Calculated properties

B$_{3}$N$_{2}$P (I-4m2) by DFT (r2SCAN) => lowest optical-branch frequency at the BZ center (negative for an imaginary mode) 367.5 cm^-1
rock-salt GaP by PET-OMAD-S (machine-learned potential) (remark: without LO-TO splitting) => ω$_{max}$(Γ) 140 cm^-1 [expt.: GaP (zinc blende, F-43m): highest zone-centre phonon = 367.3 cm⁻¹ (300 K, Raman scattering)]
Tl$_{2}$InPuBr$_{6}$ (P2$_{1}$/c) by r²SCAN+U => hull distance 32 meV atom⁻¹, theoretical density 5.62 g cm⁻³
In$_{0.125}$Ga$_{0.875}$As$_{0.3125}$Sb$_{0.6875}$/Al$_{0.75}$Ga$_{0.25}$As$_{0.25}$Sb$_{0.75}$ heterostructure, coherently strained to (001)-oriented GaSb by HSE06 with spin–orbit coupling => conduction band offset of Al$_{0.75}$Ga$_{0.25}$As$_{0.25}$Sb$_{0.75}$ with respect to In$_{0.125}$Ga$_{0.875}$As$_{0.3125}$Sb$_{0.6875}$ 0.677 eV, valence band offset of In$_{0.125}$Ga$_{0.875}$As$_{0.3125}$Sb$_{0.6875}$ with respect to Al$_{0.75}$Ga$_{0.25}$As$_{0.25}$Sb$_{0.75}$ 0.335 eV, calculated E$_{g}$(In$_{0.125}$Ga$_{0.875}$As$_{0.3125}$Sb$_{0.6875}$) 0.302 eV, calculated E$_{g}$(Al$_{0.75}$Ga$_{0.25}$As$_{0.25}$Sb$_{0.75}$) 1.31 eV